According to r2SCAN+rVV10, Zr–Hf–Ba–O glass (18.5 at.% Zr, 13 at.% Hf, 2.7 at.% Ba and 65.8 at.% O) (remark: a learned potential made the glass) has an electronic dielectric constant εel of 4.40 and a static dielectric constant of 22.0. At the r2SCAN meta-GGA level, SrCuAu4Zn2 (space group R-3m) shows an average interband ε₂ between 800 and 2500 nm of 38. According to HSE06 with spin–orbit coupling, the Ge0.125Si0.875/silicon heterojunction (substrate: Ge0.125Si0.875(001)) has a band offset CBM(Si) − CBM(Si0.875Ge0.125) of -0.100 eV, a band offset VBM(Si0.875Ge0.125) − VBM(Si) of 0.0765 eV, a calculated band gap of Ge0.125Si0.875 of 1.07 eV and a calculated band gap of Si of 1.05 eV. At the r2SCAN meta-GGA level, Mg2Rh3In (space group P4/mmm) shows a L* (CIELAB colour) of 79, an a* coordinate in CIELAB color space of -2, a yellowness (b*) of 4 and a CIE 1976 a,b chroma of 4. At the DFT (PBEsol) level, WC-type VN (space group P-6m2) shows a calculated E_gap of 0.00 eV. Measurements on VN (NaCl type, Fm-3m) find a band gap of 0 eV (a metal, no gap). According to r2SCAN+rVV10 with HSE06 band edges, substitutional Mg on the In site (MgIn) in ZnIn2Se2S2 (space group P1) (1a site (0.5, 0.49, 0.0), most favorable growth conditions for the defect) (remark: further charges may be stable) has an energy of defect formation with the Fermi level at the gap centre of 0.83 eV. At the PBEsol ΔSCF, scaled to measurement level, YBO3 (space group R-3c) shows an estimated E_abs (Ce³⁺, lowest 4f→5d) of 3.73 eV. At the r2SCAN with HSE06 band edges level, aluminum phosphide (110) contacted by beryllium (remark: this method failed a lab check: a barrier's change between two contacts on one III–V crystal; this method failed a lab check: a barrier's change between two nitrides or other such compounds on Si or Ge) shows an electron barrier height of 0.55 eV and a hole barrier height of 1.70 eV. At the HSE06 hybrid DFT level, AgSc(SeO3)2 (space group Pnma) shows a calculated lowest direct bandgap of 5.32 eV and a calculated band gap with SOC of 5.13 eV. According to r2SCAN+rVV10, Sr14Sn3P12 (space group R3) has a mean Sr Bader volume of 19.9 Å^3, a mean Sn Bader volume of 24.9 Å^3 and a mean P Bader volume of 36.9 Å^3. At the r2SCAN with spin–orbit coupling level, holes in BaLa2Ti3O10 (space group Cmcm) shows a Seebeck coefficient at 300 K and a carrier concentration of 1e+18 cm⁻³ of 712 uV/K, a Seebeck coefficient at 300 K and a carrier concentration of 1e+19 cm⁻³ of 514 uV/K, a Seebeck coefficient at 300 K and a carrier concentration of 1e+20 cm⁻³ of 318 uV/K and a Seebeck coefficient at 300 K and a carrier concentration of 1e+21 cm⁻³ of 136 uV/K. At the r2SCAN meta-GGA level, BaCu4Ga2 (space group I4/mcm) shows a luminous transmittance of a 10 nm thick film of 42 %, a hyperbolic spectral bandwidth Δ(ħω) of 0.00 eV and an average interband ε₂ between 800 and 2500 nm of 34. According to r2SCAN meta-GGA, a random alloy of Ag1.75Cu0.25CdSiS4 (space group Pmn21) has an average silver–sulfur nearest-neighbour (NN) separation of 2.55 angstrom and an average copper–sulfur nearest-neighbour (NN) separation of 2.35 angstrom. At the r2SCAN meta-GGA level, AlCrO4 (space group Cmmm) shows a Curie point of 115 K, a MFA critical temperature Tc of 178 K, a Curie-Weiss temperature θCW of 178 K and a spin-wave bandwidth of 168 meV. At the r2SCAN meta-GGA level, the (0001) surface of Y5Si3C (space group P63/mcm) shows a surface formation energy of 1.07 J/m^2. According to HSE06 hybrid DFT, Pt substituting for Pd in Y3Pd2Sn3 (space group P31m) (1 in 6) has a N(E) within ~0.4 eV of EF of 0.394 states/eV per atom.